Debye temperature, by material and method

CuCrSe2 (R3m)
- calculated, r2SCAN: 310 K
- measured: 198 K (polycrystal, from elastic constants, from pulse-echo speeds of sound at room temperature)

D023 ZrAl3 (I4/mmm)
- calculated, r2SCAN: 595 K
- calculated, PET-OMat-S (machine-learned potential): 545.9 K
- calculated, PBE: 573.4 K
- measured: 575 K (from elastic constants, from measured room-temperature elastic constants)
- measured: 577 K (single crystal, 295 K, from elastic constants, ultrasonic velocities)

KOs2O6 (Fd-3m)
- calculated, LDA: 482 K
- calculated, optB86b-vdW: 476 K
- calculated, PBE: 475 K
- calculated, RPBE: 471 K
- calculated, PBEsol: 482 K
- calculated, vdW-DF2: 450 K
- calculated, LAK: 470 K
- calculated, revPBE: 472 K
- measured: 280 K (β-pyrochlore)

ScV2Al20 (Fd-3m)
- calculated, r2SCAN: 581 K
- measured: 536 K (CeCr2Al20-type cubic, ceramic, calorimetric, heat capacity)

LuB12 (Fm-3m)
- calculated, r2SCAN: 1071 K
- measured: 856 K
- measured: 830 K (diffraction, x-ray)
- measured: 1250 K

Co2SiO4 (Pnma)
- calculated, PBE0: 563 K
- calculated, PBEsol: 508 K
- calculated, LDA: 515 K
- calculated, B3LYP: 518 K
- calculated, HSE06: 560 K
- calculated, r2SCAN+U: 551 K
- calculated, r2SCAN+D4: 547 K
- calculated, r2SCAN: 551 K
- measured: 551 K (300 K, from elastic constants, derived from measured elastic moduli at T)
- measured: 548 K (single crystal, from elastic constants, mean sound speed from measured single-crystal elastic constants)

LuCoC2 (Amm2)
- calculated, HSEsol: 508 K
- calculated, RPBE: 462 K
- calculated, PBEsol: 494 K
- calculated, PBE: 474 K
- calculated, r2SCAN: 493 K
- calculated, LDA: 505 K
- calculated, r2SCAN+rVV10: 499 K
- calculated, HSE06: 495 K
- measured: 444 K (orthorhombic CeNiC2-type, calorimetric, low temperature specific heat)